Computed values

formula  symmetry  system  theory  result  experimental value
CsZnScSe3  Cmcm  -  r²SCAN+rVV10 shifted to the HSE06 gap  calculated absorption onset energy minus bandgap 0.08 eV; direct absorption edge (α = 10 μm⁻¹) 3.21 eV; α_direct at λ = 589 nm 0.00 per μm; ideal solar cell efficiency for a 0.5 μm thick absorber with direct absorption only 8.8 %  -
La2Ir4GeSb3  P-4m2  -  r²SCAN  electron occupation of the 5p subshell per antimony atom 3.2; normalized first moment of the occupied Sb 5p projected density of states about EF -4.44 eV  -
ScTaS4  C2/m  -  r²SCAN+rVV10  modulus of rigidity 27.4 GPa; Young's modulus E 66.4 GPa; Poisson's ratio (μ) 0.21; crystal density 4.62 g/cm³; bulk modulus 30.4 GPa; AU 4.7  -
KLiGeF6  P312  -  HSE06+BSE  ground-state direct-exciton binding energy 3.286 eV; lowest bright exciton energy 6.529 eV; refractive index at 589 nm including excitonic effects 1.438  -
ZnAlMoO4  Cmcm  -  r²SCAN+U  electron occupation of the 2p subshell per oxygen atom 5.2; mean energy of the filled oxygen 2p states measured from the valence band edge -4.15 eV  -
Ta2Co2AlSb  I-42d  -  HSE06  optical permittivity ε_opt 18.3; optical index n 4.28; Δn 0.010; normal-incidence reflectivity from ε∞ 0.386; electronic polarizability αe 20.0 Å³ per formula unit  -
Cs2GeCl4Br2  I4/mmm  -  r²SCAN  ΔEf -1.6 eV per atom  -
AlB2-type CrB2  P6/mmm  -  r²SCAN  B NQCC (absolute value) 0.545 MHz; position of the highest-frequency peak in the boron NQR spectrum 0.273 MHz  quadrupole coupling = 0.57 MHz (for B, for ¹¹B, at room temperature, by nuclear magnetic resonance, on a powder)
C14H10F3NO  P-1  -  r²SCAN+rVV10 shifted to the HSE06 gap  RI at 589 nm (⊥ ac plane) 1.60; refractive index at 589 nm in a direction 8° from the a axis 1.88; refractive index at 589 nm at 16° to the c axis 2.06  -
ZrTiGa  P4/nmm  -  r²SCAN  average atomic basin volume of zirconium from Bader analysis 16.9 Å³; average atomic basin volume of titanium from Bader analysis 14.2 Å³; average atomic basin volume of gallium from Bader analysis 25.0 Å³  -
MnAs2O6  P-31m  -  HSE06  calculated band-gap energy 3.9 eV  -
HoAgSn  P63mc  p-type carriers  HSE06  Seebeck coefficient at 900 K and a carrier concentration of 1e+18 cm⁻³ -26 μV K⁻¹; Seebeck coefficient at 900 K and a carrier concentration of 1e+19 cm⁻³ -26 μV K⁻¹; Seebeck coefficient at 900 K and a carrier concentration of 1e+20 cm⁻³ -24 μV K⁻¹; Seebeck coefficient at 900 K and a carrier concentration of 1e+21 cm⁻³ 15 μV K⁻¹  -
Rb2ZrI3Br3  R-3m  at 3 GPa  TASK  calculated lowest direct bandgap 2.460 eV  -
PbTiTeO6  P-31c  -  r²SCAN shifted to the HSE06 gap  ordinary refractive index at 589 nm 2.20; refractive index n in the crystallographic c direction at λ = 589 nm 2.15  -
Ca2MgZn4Ge3  P-4m2  -  r²SCAN  Ca 3d contribution to N(EF) in states per eV per Ca atom 0.23; Zn 3d contribution to N(EF) in states per eV per Zn atom 0.009; Ge 4s contribution to N(EF) in states per eV per Ge atom 0.014; Ge 4p contribution to N(EF) in states per eV per Ge atom 0.27  -
Ta6RuRh  I4/mmm  -  r²SCAN  abs. cross section per particle volume (small sphere in water, 400–700 nm) 13 μm²/μm³; abs. cross section per particle volume (small sphere in water, 700–1350 nm) 3.6 μm²/μm³  -